Na3BaLuSe4 (P-43m), +1.5% axial strain in the [001] direction / HSE06@PBE / computed direct band gap 3.403 eV
brucite MgH2O2 (P-3m1), +0.5% uniaxial strain along [11-20] / HSE06 / computed energy gap 6.38 eV
sphalerite ZnTe / LDA / VRH shear modulus G 26.08 GPa / E_Hill 67.92 GPa / elastic stiffness constant C11 79.62 GPa / elastic stiffness constant C12 45.94 GPa / elastic stiffness constant C44 34.97 GPa [experiment: shear modulus 23.5 GPa, Young's modulus 61.1 GPa, C11 71.3 GPa (300 K), C12 40.7 GPa (300 K), C44 31.2 GPa (300 K)]
Cs2BiReO6 (C2/c) / r2SCAN, of the electrons alone, at long wavelengths / optical index n 1.728 / Δn 0.115
Ca2Ni3Os3B4 (Imm2) / PBE / formation energy from the elements -0.23 eV atom⁻¹
AlB2-type VB2 (P6/mmm) / AM05 / mean atomic volume 7.7 Å3/atom [experiment: volume 7.82 Å³/atom (diffraction)]
Sc3AlB (Pm-3m) / HSE06 / mean atomic volume 20.0 Å3/atom
SbAsO4 (P21/m) / r2SCAN+D4 (remark: without LO-TO splitting) / highest optical phonon frequency at Γ 900 cm-1
L12 ScAl3, (111) in-plane biaxial strain of +2.4%, no out-of-plane cell relaxation / PBE / average DOS within approximately ±0.2 eV of the Fermi level 0.362 states/eV per atom / average Fermi velocity 6.582 10⁵ m/s / total energy per atom referenced to zero strain 12.37 meV/atom / average in-plane stress (tensile positive) 4.492 GPa
Rb2TaNbO6 (Ima2) / HSE06 / computed energy gap 4.71 eV
SrAs (P-62m) / HSE06 / computed direct band gap 1.52 eV
CaZn5 (P6/mmm) / PBEsol / density 6.054 g cm⁻³ / average distance from each atom to its closest neighbor 2.656 Å / a 5.295 Å / lattice constant c 4.146 Å / mean bond length between the Ca site and its 18 nearest neighbours 3.261 Å [experiment: a = 5.4, c = 4.22 Å (Zn5Ca type)]
KHf3O5N (Pmc21) / PBE / formation energy from the elements -2.77 eV atom⁻¹
NdTlSb2 (Cmcm), NM calculation / r2SCAN+rVV10 / density 7.77 g cm⁻³ / density of states at the Fermi level 0.295 per eV per atom
α-Zr (P63/mmc), +2% biaxial strain in the (0001) plane / CHGNet 0.3.0 (machine-learned potential) / total energy per atom referenced to zero strain 4.651 meV/atom / average in-plane stress (tensile positive) 1.584 GPa
Li3Ni2FeO6 (C2/m) / r2SCAN / density 4.68 g cm⁻³ / decomposition energy ΔE_d (compound minus competing phases) 32 meV/atom / atomisation energy per atom 4.62 eV atom⁻¹ / density of states at the Fermi level 0.23 per eV per atom